Crystal	Space group	Theory	Volume [Å³ per atom]	measured
orthorhombic AgNO$_3$	-	r2SCAN+rVV10	12	volume 12.97 Å³/atom (diffraction)
NaSnAs	#186	r2SCAN+rVV10	27	-
CsInH2	Cmcm	r²SCAN	27	-
Pt$_3$Ir	#187	r²SCAN	15	-
rock-salt SrSe	Fm-3m	PET-OMat-S (machine-learned potential)	31	volume 30.23 Å³/atom (diffraction)
B2 RhAl	#221	r²SCAN	13	-
YRh	#62	r²SCAN	21	YRh (Pm-3m): volume 19.77 Å³/atom (diffraction)
Y2CI2	P-3m1	HSE06+D3	26	-
LiPtIn$_2$	#225	r²SCAN	18	-
triclinic B2 Cu2 S5 Zn1	No. 1	HSE06	15	-
ordered Al$_{0.5}$Ga$_{0.5}$N	#166	optB86b-vdW	9	-
In(OH)$_2$F	#9	r²SCAN	11	-
LaAlH$_6$	#166	r²SCAN	10	-
Sr2TiReO6	P4/mcc	r2SCAN+U	12	-
BaBi$_3$Po$_6$	#166	r2SCAN+rVV10	38	-
Li3AuO2	Fmmm	r²SCAN	12	-
TaAlN2	P3m1	GGA-PBEsol	12	-
VTeSe	P3m1	r²SCAN	25	-
AgAl$_3$	#65	GGA-PBE	17	-
ThZr$_2$H$_7$	#109	r²SCAN	10	-
FeWN$_2$	#194	GGA-PBE	10	-
InAl$_2$As$_3$	#156	GGA-PBE	25	-
Lu$_4$Nb$_2$O$_{11}$	#3	r²SCAN	13	-
fcc Ag	-	r²SCAN	17	volume 17.06 Å³/atom (diffraction)